At the r2SCAN meta-GGA level, Ti3B2 (space group P4/mbm) shows a largest spin magnetic moment in an atom-centered sphere of 0.87 μ_B and a ΔE (lowest non-altermagnetic order minus lowest altermagnetic order) of -85 meV per magnetic atom.
According to r2SCAN meta-GGA, Zr5Cr (space group P4/mmm, no. 123) has a largest spin magnetic moment in an atom-centered sphere of 3.65 μ_B.
According to r2SCAN meta-GGA, Ba8CuIn2 (space group C2/m, no. 12) has a largest spin magnetic moment in an atom-centered sphere of 0.06 μ_B.
At the r2SCAN meta-GGA level, Ca2MgRhO6 (space group P21/c, no. 14) shows a largest spin magnetic moment in an atom-centered sphere of 1.21 μ_B and a ΔE (lowest non-altermagnetic order minus lowest altermagnetic order) of -0.6 meV per magnetic atom.
At the r2SCAN meta-GGA level, TiMn2 (space group P63/mmc, no. 194) shows a largest spin magnetic moment in an atom-centered sphere of 2.85 μ_B and a ΔE (lowest non-altermagnetic order minus lowest altermagnetic order) of -101 meV per magnetic atom.
At the r2SCAN meta-GGA level, FeRh5 (space group Cmmm, no. 65) shows a largest spin magnetic moment in an atom-centered sphere of 3.32 μ_B.
At the r2SCAN meta-GGA level, YScTi2Ge2 (space group P4mm, no. 99) shows a largest spin magnetic moment in an atom-centered sphere of 0.71 μ_B.
At the r2SCAN meta-GGA level, Ba3Gd2MoO9 (space group C2/c) shows a largest spin magnetic moment in an atom-centered sphere of 6.80 μ_B, an average spin splitting in the highest 1 eV of occupied states of 0.022 eV, a mean spin splitting ⟨ΔEs⟩ of the empty bands (lowest 1 eV) of 0.003 eV and a ΔE (lowest non-altermagnetic order minus lowest altermagnetic order) of 0.0 meV per magnetic atom.
According to r2SCAN meta-GGA, LaZr2Co2 (space group I4/mmm, no. 139) has a largest spin magnetic moment in an atom-centered sphere of 0.57 μ_B.
According to r2SCAN+U, Ba2Ni(OH)6 (space group P21/c, no. 14) has a largest spin magnetic moment in an atom-centered sphere of 1.71 μ_B, an average spin splitting in the highest 1 eV of occupied states of 0.010 eV, a mean spin splitting ⟨ΔEs⟩ of the empty bands (lowest 1 eV) of 0.020 eV and a ΔE (lowest non-altermagnetic order minus lowest altermagnetic order) of 0.3 meV per magnetic atom.
At the r2SCAN+U level, AcFeO3 (space group Imma, no. 74) shows a largest spin magnetic moment in an atom-centered sphere of 3.92 μ_B, an average spin splitting in the highest 1 eV of occupied states of 0.028 eV, a mean spin splitting ⟨ΔEs⟩ of the empty bands (lowest 1 eV) of 0.011 eV and a ΔE (lowest non-altermagnetic order minus lowest altermagnetic order) of 36 meV per magnetic atom.
At the r2SCAN+U level, MgNiAs2O7 (space group P21/c, no. 14) shows a largest spin magnetic moment in an atom-centered sphere of 1.70 μ_B and a ΔE (lowest non-altermagnetic order minus lowest altermagnetic order) of -0.6 meV per magnetic atom.
At the r2SCAN meta-GGA level, MgAlTiS4 (space group Imma) shows a largest spin magnetic moment in an atom-centered sphere of 0.77 μ_B, an average spin splitting in the highest 1 eV of occupied states of 0.003 eV, a mean spin splitting ⟨ΔEs⟩ of the empty bands (lowest 1 eV) of 0.063 eV and a ΔE (lowest non-altermagnetic order minus lowest altermagnetic order) of 1.4 meV per magnetic atom.
At the r2SCAN+U level, RbFeCl3·2H2O (space group Pcca) shows a largest spin magnetic moment in an atom-centered sphere of 3.47 μ_B and a ΔE (lowest non-altermagnetic order minus lowest altermagnetic order) of -0.1 meV per magnetic atom. As measured, RbFeCl3(H2O)2 (phase not stated) has an ordered moment of 3.9 μB (for Fe, neutron diffraction).
At the r2SCAN meta-GGA level, ScMn6Ge6 (space group P6/mmm) shows a largest spin magnetic moment in an atom-centered sphere of 2.42 μ_B and a ΔE (lowest non-altermagnetic order minus lowest altermagnetic order) of -198 meV per magnetic atom. Measurements on ScMn6Ge6 (P6/mmm) find an ordered moment of 1.94 μB (for Mn, 300 K, neutron powder diffraction).
At the r2SCAN meta-GGA level, MoFe4Al3 (space group P4/mmm, no. 123) shows a largest spin magnetic moment in an atom-centered sphere of 2.29 μ_B and a ΔE (lowest non-altermagnetic order minus lowest altermagnetic order) of -51 meV per magnetic atom.
According to r2SCAN meta-GGA, V5W2Cr2 (space group P-1) has a largest spin magnetic moment in an atom-centered sphere of 1.80 μ_B.
At the r2SCAN meta-GGA level, Fe2Ir9Zn (space group P4/mmm, no. 123) shows a largest spin magnetic moment in an atom-centered sphere of 3.19 μ_B.
At the r2SCAN meta-GGA level, NbMnRh6 (space group P4/mmm, no. 123) shows a largest spin magnetic moment in an atom-centered sphere of 3.87 μ_B.
At the r2SCAN meta-GGA level, Sc4PdZn (space group P4/mmm) shows a largest spin magnetic moment in an atom-centered sphere of 0.37 μ_B.
According to r2SCAN+U+rVV10, TlNiIrCl6 (space group P312, no. 149) has a largest spin magnetic moment in an atom-centered sphere of 1.67 μ_B.
At the r2SCAN meta-GGA level, Zr2V4Co3C3 (space group C2/c, no. 15) shows a largest spin magnetic moment in an atom-centered sphere of 1.71 μ_B and a ΔE (lowest non-altermagnetic order minus lowest altermagnetic order) of -4.8 meV per magnetic atom.
At the r2SCAN+U+rVV10 level, Ti2IBr2Cl (space group Pmn21) shows a largest spin magnetic moment in an atom-centered sphere of 1.57 μ_B, an average spin splitting in the highest 1 eV of occupied states of 0.001 eV, a mean spin splitting ⟨ΔEs⟩ of the empty bands (lowest 1 eV) of 0.003 eV and a ΔE (lowest non-altermagnetic order minus lowest altermagnetic order) of 0.0 meV per magnetic atom.
At the r2SCAN+rVV10 level, Ag2RuBr4F2 (space group C2/m) shows a largest spin magnetic moment in an atom-centered sphere of 1.08 μ_B.